Calculated properties

formula  space group  system  functional  volume [Å³ per atom]  measured
CuDyAs2  P4/nmm  -  DFT-r2SCAN  19  volume = 18.57 Å³/atom (295 K, diffraction)
VMnNa2F6  P2_1/c  -  DFT-PBE  13  -
Li4PCl  I4_1/a  -  DFT-r2SCAN  18  -
GaMnNi2  I4/mmm  -  DFT-r2SCAN  12  -
CrB-type NbB  Cmcm  -  PET-OMat-S (machine-learned potential)  12  volume = 11.39 Å³/atom (diffraction)
AlRe2  I4/mmm  -  DFT-r2SCAN  14  -
InO2H  Pmn2_1  -  DFT-PBE  10  volume = 9.80 Å³/atom (diffraction)
Rb  Im-3m  +0.8% biaxial strain in the (111) plane  DFT-r2SCAN  96  unstrained Rb (Im-3m): volume = 88.14 Å³/atom (77 K, diffraction)
MnPO4·H2O  C2/c  -  DFT-r2SCAN  10  volume = 9.05 Å³/atom (4 K, diffraction)
AuAgCs2Cl6  I4/mmm  -  DFT-HSE06  32  volume = 29.98 Å³/atom (diffraction)
SnAgCu2  P-6m2  -  r2SCAN+rVV10+SOC  17  -
Mg2SrN2  P-3m1  +0.8% biaxial strain in the (0001) plane  DFT-PBE  15  -